{"compound": "NiP₃ on AlGaN₂ (0001̄)", "method": "r2SCAN with HSE06 band edges", "remark": "this method failed its lab check", "Schottky barrier height for electrons [eV]": 1.70, "Schottky barrier height for holes [eV]": 2.48}
{"compound": "BaSn2Ge", "space_group": "I-42m", "method": "HSEsol", "theoretical electronic band gap [eV]": 0.00}
{"compound": "La3Si2", "space_group": "P4/mbm", "system": "elements: metals", "method": "r2SCAN", "lowest formation energy of an AB + BA antisite defect pair [eV]": 2.46}
{"compound": "ZnCN₂", "space_group": "No. 122", "system": "substitutional In on the Zn site", "method": "r2SCAN with HSE06 band edges", "ZPL energy for hole capture by the -1 charge state [eV]": 2.82, "relaxation energy for hole capture in charge state -1 [eV]": 1.12, "average phonon energy for hole capture in charge state -1 [meV]": 60, "lower bound on the Huang–Rhys factor S for hole capture in charge state -1": 18.8, "crossing-point barrier for nonradiative multiphonon hole capture by the center in charge state -1 [eV]": 0.64, "Eem (radiative h⁺ capture, initial charge -1) [eV]": 1.70}
{"compound": "ordered Ba₀.₅Sr₀.₅Cl₂", "space_group": "No. 123", "method": "PBEsol+D3", "remark": "doubtful", "mh* (harmonic average over directions) [mₑ]": 1.049}
{"compound": "Bi2MgRuO6", "space_group": "P21/c", "method": "r2SCAN", "remark": "One compound that might be among its lowest competing phases, Bi15Ru16O55 (from the Materials Project, space group Cm, with 172 atoms in its primitive cell), went uncalculated, so the energy above the hull may be too low", "convex hull distance ΔE_hull [meV per atom]": 24}
{"compound": "C₈H₄N₄O₂Pb", "space_group": "No. 20", "system": "hole transport", "method": "HSE06 + SOC", "remark": "The holes are so heavy that they may hop rather than move in bands, which the calculation assumes", "maximum S²σ/τ at room temperature [×10¹⁰ W/(m K² s)]": 5.8, "maximum S²σ/τ at 600 K [×10¹⁰ W/(m K² s)]": 5.7, "maximum S²σ/τ at 900 K [×10¹⁰ W/(m K² s)]": 7.4}
{"compound": "Au₃AsSe₄", "space_group": "No. 215", "method": "HSE06", "theoretical electronic band gap [eV]": 0.00}
{"compound": "SrRhIrGe₂", "space_group": "No. 119", "system": "+0.5% (110) biaxial strain", "method": "r2SCAN", "cell volume per atom [A^3/atom]": 19.3}
{"compound": "L12 TiPd₃", "space_group": "No. 221", "system": "+1.5% (111) biaxial strain", "method": "PBEsol", "cell volume per atom [A^3/atom]": 14.8, "measured": "unstrained TiPd3 (Pm-3m): volume 13.94 Å³/atom (diffraction)"}
{"compound": "Rb₃ClF₂", "space_group": "No. 71", "method": "r2SCAN+rVV10 shifted to the HSE06 gap", "n (E ∥ a, λ = 589 nm)": 1.49, "n (E ∥ b, λ = 589 nm)": 1.50, "refractive index for 589 nm light polarised parallel to the c-axis": 1.49}
{"compound": "SrCaO2", "space_group": "I41/amd", "method": "r2SCAN", "electron effective mass in the ab plane [mₑ]": 0.45, "conduction-band effective mass along c [mₑ]": 1.1}
{"compound": "HgS", "space_group": "Pmmn", "method": "r2SCAN+rVV10", "theoretical direct band gap [eV]": 0.36, "theoretical fundamental gap including spin–orbit effects [eV]": 0.35, "measured": "HgS (P3121): band gap 2.1 eV (red form); HgS (red HgS, P3121): band gap 2.1 eV"}
{"compound": "InGa₂N₂As", "space_group": "No. 156", "method": "SevenNet-l3i5 (machine-learned potential)", "lowest zone-centre optic mode frequency (negative when imaginary) [cm⁻¹]": 56.10}
{"compound": "CrMnRhSi", "space_group": "No. 216", "method": "r2SCAN", "theoretical band gap of the insulating spin channel [eV]": 0.51}
{"compound": "K₃IrO₃", "space_group": "No. 194", "method": "r2SCAN + SOC", "magnitude of the valence-band spin splitting [meV]": 0.00, "linear-in-k valence-band spin-splitting parameter [eV Å]": 0.00, "spin splitting of the conduction band [meV]": 0.00, "spin-splitting coefficient αCB [eV Å]": 0.00}